Calculated properties

According to r2SCAN, monoclinic NaBS2O8 [P2/c] has a vibrational free energy (50 K) of 104 meV/atom, a vibrational free energy (100 K) of 103 meV/atom, a vibrational free energy (200 K) of 95 meV/atom, a vibrational free energy (298 K) of 81 meV/atom, a vibrational free energy (600 K) of 10 meV/atom and a vibrational free energy (1000 K) of -133 meV/atom.
At the r2SCAN level, cubic TiNiPtAl [F-43m] shows an interband ε2 (3 eV) of 20 and an interband ε2 (5 eV) of 8.4.
At the r²SCAN+SOC level, monoclinic LaSc3S6 [P21/m] (remark: The undoped crystal's own electrons and holes change the coefficient by 10 μV/K or more up to 10¹⁸ per cm³ at 900 K, and the second set's often at heavier doping and lower temperature too. Those values hang on the gap, and on giving electrons and holes the same relaxation time. r2SCAN usually makes a gap too narrow. HSE06 gives these bands a gap of 1.45 eV) shows a undoped Seebeck coefficient (best conducting, 600 K) of 595 μV/K, a undoped Seebeck coefficient (best conducting, 900 K) of -244 μV/K, a undoped Seebeck coefficient (second, 600 K) of -321 μV/K, a undoped Seebeck coefficient (second, 900 K) of 392 μV/K, a undoped Seebeck coefficient (third, 600 K) of -112 μV/K and a undoped Seebeck coefficient (third, 900 K) of -27 μV/K.
At the an estimate of Ce³⁺'s light (r²SCAN+U ΔSCF and a learned potential's force constants) level, tetragonal Lu5Si9N17 [P-42m] (remark: in a strongly distorted host) shows an estimated Stokes shift of Ce³⁺ of 0.15 eV and an estimated width of each of Ce³⁺'s two emission bands at 300 K of 163 meV.
According to HSE06, monoclinic BiFeO3 [Pm] has a calculated band gap of 3.11 eV.
At the r2SCAN level, monoclinic PtAg6Au5 [C2/m] shows an interband ε2 (0.5 eV) of 94, an interband ε2 (0.75 eV) of 26, an interband ε2 (1 eV) of 9.8, an interband ε2 (1.25 eV) of 5.9, an interband ε2 (1.5 eV) of 5.2 and an interband ε2 (2 eV) of 7.0.
According to HSE06, chalcopyrite AgInSe2 [I-42d] (+1.6% uniaxial strain along [001]) has a calculated smallest direct gap of 0.990 eV, a median energy of the optical transitions of 5.428 eV, an energy relative to the unstrained cell of 0.562 meV/atom and a uniaxial stress, positive in tension of 0.402 GPa. As measured, unstrained AgInSe2 (chalcopyrite, I-42d) has a band gap of 1.24 eV (300 K).
According to LDA, Heusler FeCo2Ge [Fm-3m] has a density of states within about 0.2 eV of the Fermi level of 1.500 states/eV per atom, a mean Fermi velocity of 1.803 10⁵ m/s, a spin polarisation near the Fermi level of -71.32 % and a largest spin moment on one atom of 2.529 μB.
At the LDA level, hexagonal ZrTe [P-6m2] (uniaxial strain ∥ [11-20]: +1.5%) shows a lowest optical phonon at the zone centre (negative if imaginary) of 210.5 cm⁻¹.
At the r2SCAN level, orthorhombic Ce3NiSi3 [Imm2] shows a site moments (Ni) of -0.17 μB.
At the r2SCAN level, trigonal RbLu(SeO4)2 [P-3] shows a calculated least direct gap of 4.82 eV.
At the r2SCAN level, the inner-shell 2p electrons of Ga atoms in delafossite CuGaO2 [R-3m] (reference: gallium, in space group 64) shows a binding energy from the valence band top of 1117.07 eV, a binding energy shift of 0.67 eV, an initial state part of the shift of -1.25 eV and a screening part of the shift of 1.92 eV.
At the r²SCAN+rVV10 level, monoclinic Li3LuBr6 [C2] shows an electron mass (at 10° from the normal to the bc plane) of 1.1 m_e, an electron mass (along b) of 1.2 m_e and an electron mass (at 10° from c) of 1.3 m_e.
At the r2SCAN level, FeNiRuGe [F-43m] shows a magnetic moment of 1.01 μB per atom.
At the HSE06+BSE level, monoclinic Li3AgH4Se4 [P2] shows a refractive index at 589 nm with excitons of 2.258.
At the r²SCAN with HSE06 band edges level, Mg on Zn's site in MgZnSeS [R3m] (in the growth that favours it most) shows a formation energy with Fermi level in mid gap of 0.03 eV.